Task: estimate the DFT-r2SCAN result for orthorhombic BaSbO2Cl (Cmcm).
Answer: modulus of rigidity 23.3 GPa, Young's modulus E 60.2 GPa, lateral contraction ratio ν 0.29, ρ_calc 5.15 g cm⁻³, incompressibility K 42.7 GPa and universal anisotropy index (5G_V/GR + KV/KR − 6) 2.3

Task: estimate the DFT-r2SCAN result for cubic Sr3Rh4Ge4 (I-43m).
Answer: modulus of rigidity 43.8 GPa, Young's modulus E 115 GPa, lateral contraction ratio ν 0.31, ρ_calc 7.00 g cm⁻³, incompressibility K 102 GPa and universal anisotropy index (5G_V/GR + KV/KR − 6) 0.08

As measured, Fe3Si (D0_3, Fm-3m) has a density of 7.25 g/cm³ (from lattice parameters). As measured, Fe3Si (Fm-3m) has a shear modulus of 88 GPa (experimental value quoted from Rausch and Kayser) and a Young's modulus of 228 GPa (experimental value quoted from Rausch and Kayser).
Q: What does DFT-r2SCAN give for hexagonal triiron silicide (Fe3Si) (P6_3/mmc)?
A: The modulus of rigidity is 59.8 GPa, the Young's modulus E is 160 GPa, the lateral contraction ratio ν is 0.34, the ρ_calc is 7.09 g cm⁻³, the incompressibility K is 168 GPa and the universal anisotropy index (5G_V/GR + KV/KR − 6) is 1.1.

Task: estimate the DFT-r2SCAN result for monoclinic Sc2Rh2Zn (C2/c).
Answer: modulus of rigidity 30.4 GPa, Young's modulus E 83.7 GPa, lateral contraction ratio ν 0.38, ρ_calc 6.92 g cm⁻³, incompressibility K 112 GPa and universal anisotropy index (5G_V/GR + KV/KR − 6) 1.3

Task: estimate the DFT-r2SCAN result for YMgSi3 (Cmcm).
Answer: modulus of rigidity 28.0 GPa, Young's modulus E 75.1 GPa, lateral contraction ratio ν 0.34, ρ_calc 3.44 g cm⁻³, incompressibility K 76.1 GPa and universal anisotropy index (5G_V/GR + KV/KR − 6) 1.9

Q: What does DFT-r2SCAN give for monoclinic RaIn4Se7 (C2/c)?
A: The modulus of rigidity is 9 GPa and the Young's modulus E is 24 GPa.

Task: estimate the DFT-r2SCAN result for cubic Sr6CBi2 (Fm-3m).
Answer: modulus of rigidity 22 GPa and Young's modulus E 52 GPa

Q: What does r2SCAN+rVV10 give for triclinic C20H17NO8S2 (P1)?
A: The modulus of rigidity is 3.5 GPa, the Young's modulus E is 9.5 GPa, the lateral contraction ratio ν is 0.35, the ρ_calc is 1.55 g cm⁻³, the incompressibility K is 10.0 GPa and the universal anisotropy index (5G_V/GR + KV/KR − 6) is 8.7.

Task: estimate the DFT-r2SCAN result for rhombohedral Ca4TiSn3O12 (R-3).
Answer: modulus of rigidity 62 GPa and Young's modulus E 162 GPa

Q: What does DFT-PBEsol give for trigonal ScHf3Be4Ge4 (P-3m1)?
A: The modulus of rigidity is 106 GPa and the Young's modulus E is 251 GPa.

Q: What does DFT-r2SCAN give for tetragonal Y5Ir2In (I4/mcm)?
A: The modulus of rigidity is 24.3 GPa, the Young's modulus E is 64.9 GPa, the lateral contraction ratio ν is 0.33, the ρ_calc is 7.63 g cm⁻³, the incompressibility K is 64.6 GPa and the universal anisotropy index (5G_V/GR + KV/KR − 6) is 0.35.

Task: estimate the DFT-r2SCAN result for Ca4Au5Si3 (Cm).
Answer: modulus of rigidity 38.8 GPa, Young's modulus E 100 GPa, lateral contraction ratio ν 0.29, ρ_calc 8.25 g cm⁻³, incompressibility K 80.0 GPa and universal anisotropy index (5G_V/GR + KV/KR − 6) 0.23

Task: estimate the DFT-r2SCAN result for MgTiPdIn (P4mm).
Answer: modulus of rigidity 40.0 GPa, Young's modulus E 104 GPa, lateral contraction ratio ν 0.30, ρ_calc 6.70 g cm⁻³, incompressibility K 86.0 GPa and universal anisotropy index (5G_V/GR + KV/KR − 6) 0.55

Task: estimate the DFT-r2SCAN result for cubic Na12Hg (Im-3).
Answer: modulus of rigidity 3 GPa and Young's modulus E 8 GPa

Q: What does DFT-r2SCAN give for hexagonal Mg8ZnN6 (P6_3/mcm)?
A: The modulus of rigidity is 79 GPa and the Young's modulus E is 194 GPa.

Q: What does DFT-r2SCAN give for cubic germanium monophosphide (GeP) (Fm-3m)?
A: The modulus of rigidity is 70 GPa and the Young's modulus E is 171 GPa.

Q: What does r2SCAN+U give for rhombohedral CaV(CO3)2 (R-3)?
A: The modulus of rigidity is 42.9 GPa, the Young's modulus E is 113 GPa, the lateral contraction ratio ν is 0.31, the ρ_calc is 3.19 g cm⁻³, the incompressibility K is 95.3 GPa and the universal anisotropy index (5G_V/GR + KV/KR − 6) is 2.0.

Q: What does r2SCAN+rVV10 give for monoclinic YCu2Te3 (C2/m)?
A: The modulus of rigidity is 13.7 GPa, the Young's modulus E is 36.7 GPa, the lateral contraction ratio ν is 0.34, the ρ_calc is 6.18 g cm⁻³, the incompressibility K is 37.4 GPa and the universal anisotropy index (5G_V/GR + KV/KR − 6) is 0.69.

Task: estimate the DFT-r2SCAN result for orthorhombic La4In3Si (Pmm2).
Answer: modulus of rigidity 28.5 GPa, Young's modulus E 72.4 GPa, lateral contraction ratio ν 0.27, ρ_calc 6.13 g cm⁻³, incompressibility K 52.7 GPa and universal anisotropy index (5G_V/GR + KV/KR − 6) 0.67

Q: What does DFT-r2SCAN give for tetragonal Fe4Pt3Au (P4/mmm)?
A: The modulus of rigidity is 87 GPa and the Young's modulus E is 228 GPa.

Task: estimate the r2SCAN+rVV10 result for Ba5SrTe6 (C2/m).
Answer: modulus of rigidity 19.2 GPa, Young's modulus E 48.2 GPa, lateral contraction ratio ν 0.26, ρ_calc 5.06 g cm⁻³, incompressibility K 33.0 GPa and universal anisotropy index (5G_V/GR + KV/KR − 6) 1.5

Q: What does DFT-r2SCAN give for CaAlF5 (P21/c)?
A: The modulus of rigidity is 36.3 GPa, the Young's modulus E is 92.8 GPa, the lateral contraction ratio ν is 0.28, the ρ_calc is 2.99 g cm⁻³, the incompressibility K is 68.5 GPa and the universal anisotropy index (5G_V/GR + KV/KR − 6) is 1.8.

Task: estimate the r2SCAN+U result for monoclinic ZnNiSi2O6 (C2/c).
Answer: modulus of rigidity 63 GPa and Young's modulus E 158 GPa

Q: What does DFT-r2SCAN give for ScCu2 (I4/mmm)?
A: The modulus of rigidity is 46.1 GPa, the Young's modulus E is 122 GPa, the lateral contraction ratio ν is 0.32, the ρ_calc is 6.42 g cm⁻³, the incompressibility K is 112 GPa and the universal anisotropy index (5G_V/GR + KV/KR − 6) is 1.5.

Q: What does r2SCAN+rVV10 give for Ga2SeS (R3m)?
A: The modulus of rigidity is 21 GPa and the Young's modulus E is 52 GPa.

Q: What does r2SCAN+rVV10 give for Ba3La2Ge2Se4 (R-3m)?
A: The modulus of rigidity is 25 GPa and the Young's modulus E is 65 GPa.

Task: estimate the DFT-r2SCAN result for RhPd3 (I4/mmm).
Answer: modulus of rigidity 85 GPa and Young's modulus E 224 GPa

Q: What does DFT-r2SCAN give for tetragonal LaMg4Si2 (P4_2/mnm)?
A: The modulus of rigidity is 44.1 GPa, the Young's modulus E is 106 GPa, the lateral contraction ratio ν is 0.20, the ρ_calc is 3.18 g cm⁻³, the incompressibility K is 59.5 GPa and the universal anisotropy index (5G_V/GR + KV/KR − 6) is 0.04.

Q: What does r2SCAN+rVV10 give for Hf2Ti2N3 (C2/m)?
A: The modulus of rigidity is 141 GPa and the Young's modulus E is 353 GPa.

Q: What does r2SCAN+rVV10 give for orthorhombic Pr2USe5 (Pnma)?
A: The modulus of rigidity is 35.1 GPa, the Young's modulus E is 89.9 GPa, the lateral contraction ratio ν is 0.28, the ρ_calc is 7.32 g cm⁻³, the incompressibility K is 67.1 GPa and the universal anisotropy index (5G_V/GR + KV/KR − 6) is 0.13.

Q: What does r2SCAN+rVV10 give for tetragonal ThBiSb (I4/mmm)?
A: The modulus of rigidity is 32 GPa and the Young's modulus E is 84 GPa.

Task: estimate the DFT-r2SCAN result for Y2Al2Sn (Cmmm).
Answer: modulus of rigidity 45.7 GPa, Young's modulus E 112 GPa, lateral contraction ratio ν 0.22, ρ_calc 5.06 g cm⁻³, incompressibility K 66.2 GPa and universal anisotropy index (5G_V/GR + KV/KR − 6) 0.67